Computed values

La4SiN2 (Cmcm) was studied in DFT-r2SCAN, where its 5d-projected electron count per La site in the occupied bands equals 1.8, its EF-referenced center of mass of the occupied La 5d partial DOS equals -2.03 eV, its 4f-projected electron count per La site in the occupied bands equals 0.2, its EF-referenced center of mass of the occupied La 4f partial DOS equals -2.01 eV, its 3p-projected electron count per Si site in the occupied bands equals 2.9 and its EF-referenced center of mass of the occupied Si 3p partial DOS equals -1.50 eV. Within DFT-r2SCAN, monoclinic Co5Si (C2/m, #12) is found to have an average partial charge on cobalt by Bader partitioning of -0.06 e and an average partial charge on silicon by Bader partitioning of 0.30 e. Within GW (G0W0 from r2SCAN), BaPd(SeO3)2 (C2/c) is found to have a theoretical Eg^dir of 4.26 eV, a Z_VBM of 0.76, a CBM quasiparticle weight Z of 0.76, a theoretical fundamental gap including spin–orbit effects of 3.92 eV and a theoretical spin-orbit-corrected direct band-gap energy of 4.23 eV. In experiments on it, the band gap is 2.15 eV (powder, diffuse reflectance absorption edge). triclinic Ga2MnTeSe3 (P1, #1) was studied in r2SCAN+rVV10, where its effective mass of holes at 12° to the c-axis equals 0.58 m_0, its hole effective mass mh* at 23° from the b* axis equals 2.3 m_0 and its hole effective mass mh* at 7° from the (100) normal equals 12 m_0. Within r2SCAN+SOC, orthorhombic RuCo2Mn3As3 (Amm2, #38) is found to have a magnetic polarization J (spin only) of 1.19 T. an AgScSe2 (10-12) [P-3m1]/Ba2PCl (0001) [R-3m] stack was studied in r2SCAN+rVV10, where its shortest nearest-neighbour distance across the interface equals 2.44 Å. orthorhombic IrRuNiTa (Pmmm, #47) was studied in DFT-r2SCAN, where its incompressibility equals 296 GPa. tetragonal Mg2CaSbN (P4/mmm, #123) was studied in r2SCAN shifted to the HSE06 gap, where its long-wavelength limit of the optical refractive index n∞ equals 3.44, its optical permittivity ε_opt equals 11.9, its optical constant n at 589 nm equals 3.37, its Δn (long-wavelength limit) equals 0.102, its refractive-index anisotropy at 589 nm equals 0.317 and its direct absorption onset at α = 1 μm⁻¹ equals 0.70 eV. Within Boltzmann equation in the hybrid HSE06, with Mg's mass set to 4, MgB4 (Pnma) (temperature: 300, mass of: Mg, mass: 4.0) is found to have an average κL at 300 K (HSE06 BTE, one element's mass modified) of 41.22 W/mK, a largest eigenvalue of the κl tensor at 300 K (Peierls–Boltzmann equation, HSE06, mass of one species rescaled) of 50.99 W/mK, a lattice thermal conductivity along the least conductive direction at 300 K (BTE, HSE06, atomic mass of one element changed) of 36.12 W/mK, a lattice thermal conductivity anisotropy ratio κ_max/κ_min at 300 K (BTE, HSE06, one element's mass changed) of 1.41, an isotopically pure κ_lat at 300 K (orientational average, phonon BTE, HSE06, mass substitution on one element) of 43.46 W/mK and a mean relative phonon linewidth at 300 K (BTE, HSE06, one element's mass changed) of 0.89 %. Within r2SCAN+rVV10, the 119Sn Mössbauer spectrum of tetragonal SnCs2Br2F4 (I4/mmm, #139) is found to have a Sn isomer shift relative to CaSnO3 or SnO2 of 0.21 mm/s, a ΔEQ(Sn) of -0.19 mm/s, an electric field gradient Vzz at Sn of 2.32 ×10²¹ V/m² and a (Vxx − Vyy)/Vzz at the Sn site of 0.00. Within SevenNet-l3i5 (machine-learned potential), trigonal Cd2Rh3Sb (P-3m1, #164) is found to have an average volume per atom of 16.9 Å^3/atom. Within DFT-r2SCAN, pyrochlore Y2Ti2O7 (Fd-3m) is found to have an incompressibility of 204 GPa. When it is measured, the bulk modulus is 204 GPa (high-pressure X-ray diffraction). Within DFT-r2SCAN, cubic AgW (Pm-3m, #221) (pressure: 12 GPa) is found to have a cell parameter a of 3.146 Å, a calculated density of 15.56 g/cc, a mean nearest-neighbour distance of 2.725 Å, a distance from tungsten to the closest atom in its first coordination shell of 2.725 Å, a maximum first-shell W–neighbour separation r_max of 2.725 Å and a relative volume change of -4.773 %. triclinic BiMg3Sb (P-1, #2) was studied in r2SCAN+rVV10, where its Sb quadrupolar coupling magnitude equals 46.2 MHz and its highest ν_NQR(Sb) equals 13.5 MHz. Within r2SCAN+rVV10, Tl4PdP2S8 (P-1) is found to have a 3p-projected electron count per S site in the occupied bands of 4.5 and an occupied S 3p band center relative to the valence band maximum of -2.65 eV. Within r2SCAN+rVV10, triclinic CrCsP2O2Se5 (P1, #1) is found to have a valence-band separation Ev1 − Ev2 within the VBM spin channel of 0.08 eV.